First-principles data

| crystal | space group | system | functional | cell volume per atom [Å³/atom] | observed |
|---|---|---|---|---|---|
| triuranium silicide | No. 140 | - | r2SCAN+SOC | 19.1 | volume 19.77 Å³/atom (diffraction) |
| Li3(SO3)(OH) | No. 11 | - | r2SCAN+rVV10 | 10.1 | - |
| ZnAl3 | No. 12 | - | r²SCAN | 15.6 | - |
| lime (calcium oxide) | - | - | vdW-DF3-opt1 | 13.5 | volume 13.97 Å³/atom (293 K, diffraction) |
| YTa3N6 | P21/c | - | r²SCAN | 12.3 | - |
| Ba12Lu5Bi9O42 | No. 12 | - | r2SCANh | 15.6 | - |
| yuanjiangite (AuSn) | - | biaxial ε_∥ = +2.4%, (0001) plane | HSE | 23.7 | unstrained AuSn (P63/mmc): volume 22.35 Å³/atom (diffraction) |
| Ge5Si4C | Imm2 | at 2.5 GPa | GFN1-xTB (tight binding) | 20.1 | - |
| NaAlSiS4 | No. 63 | - | r²SCAN | 22.2 | - |
| CsNaZn2P2 | No. 164 | - | r²SCAN | 23.9 | - |
| CsRbPdCuCl6 | No. 119 | - | SevenNet-l3i5 (machine-learned potential) | 27.6 | - |
| MgTiCuZn | No. 216 | biaxial ε_∥ = +2%, (110) plane | AM05 | 15.3 | - |
| Ba2ThS6 | No. 137 | - | r²SCAN | 27.4 | volume 26.68 Å³/atom (100 K, diffraction) |
| WSeS | P-6 | - | r2SCAN+rVV10 | 20.2 | - |
| CaAgMgSi2 | I-4m2 | - | r²SCAN | 19.8 | - |
| Na4CoPd3O8 | C2/m | - | r2SCAN+U | 11.4 | - |
| Rb3Dy3TeS8 | No. 166 | - | r2SCAN+rVV10 | 28.3 | - |
| Sc3Pt4Sn4 | No. 71 | - | r²SCAN | 20.1 | - |
| Mg2Ga2Ti2O9 | No. 165 | without spin polarization | r2SCAN+U+rVV10 | 10.0 | - |
| EuPd3B | Pm-3m | - | GGA-PBEsol | 15.8 | volume 14.78 Å³/atom (diffraction) |
| Nb4Tc2O17 | No. 150 | - | r²SCAN | 15.6 | - |
| Rb2KNaPb4 | No. 63 | - | r²SCAN | 41.3 | - |
| diruthenium phosphide | No. 62 | - | r²SCAN | 13.1 | volume 13.09 Å³/atom (diffraction) |
| ZrNi2Si2 | No. 139 | - | GGA-PBEsol | 13.4 | volume 13.61 Å³/atom (diffraction) |